compound, space group, case, expt., method, theoretical minimum direct band gap [eV]
2H-silicon carbide, -, under biaxial strain of -1.5% in the (0001) plane, "unstrained SiC (cubic, F-43m): smallest direct gap = 6.0 eV (300 K)", HSE06@PBE, 5.293
RbO3Cl, "R3m, no. 160", -, -, LDA, 5.090
zincite (zinc oxide), -, -, band gap = 3.4 eV, GW (G0W0@PBE), 1.837
CuLi2Sb, "F-43m, no. 216", "ε_[111] = -1%, uniaxial", -, GW (G0W0@PBE), 1.458
calcium antimonide, "P-3m1, no. 164", -, -, GGA-PBEsol, 0.934
anatase IrO2, I41/amd, "(110) surface, 5.5 Å film", -, LDA, 0.183
zinc-blende indium phosphide, "F-43m, no. 216", -, band gap = 1.35 eV (300 K), HSE06@PBE, 1.332
Sn2GeSSe5, "Cm, no. 8", "freestanding sheet, number of layers: 3", -, HSE06@PBE, 1.040